{"compound": "Al6NbTi5", "space_group": "Immm", "method": "r²SCAN", "V/N [Å3/atom]": 16.1}
{"compound": "HfZrNi4Si4", "space_group": "Cmmm", "method": "r²SCAN", "V/N [Å3/atom]": 13.4}
{"compound": "PbGe4SiN8", "space_group": "I-4", "system": "+1.6% [001] uniaxial strain", "method": "HSE", "V/N [Å3/atom]": 11.8}
{"compound": "VTa3Ti2C4", "space_group": "C2", "method": "HSE", "V/N [Å3/atom]": 12.2}
{"compound": "SnMg2LaGe", "space_group": "I4mm", "method": "r²SCAN", "V/N [Å3/atom]": 24.6}
{"compound": "CdI2-type SnSe2", "system": "+4.5% [11-20] uniaxial strain", "method": "PET-OMat-S+D3(BJ) (machine-learned potential)", "remark": "doubtful: it relaxed to a cell whose proportions differ from the given one's by over 8%", "V/N [Å3/atom]": 25.3, "expt.": "unstrained SnSe2 (P-3m1): volume 25.64 Å³/atom (diffraction)"}
{"compound": "CdTi4SiC2", "space_group": "P-6m2", "method": "r2SCAN+SOC", "V/N [Å3/atom]": 13.9}
{"compound": "SrRuO5", "space_group": "C2/m", "method": "r²SCAN", "V/N [Å3/atom]": 14.8}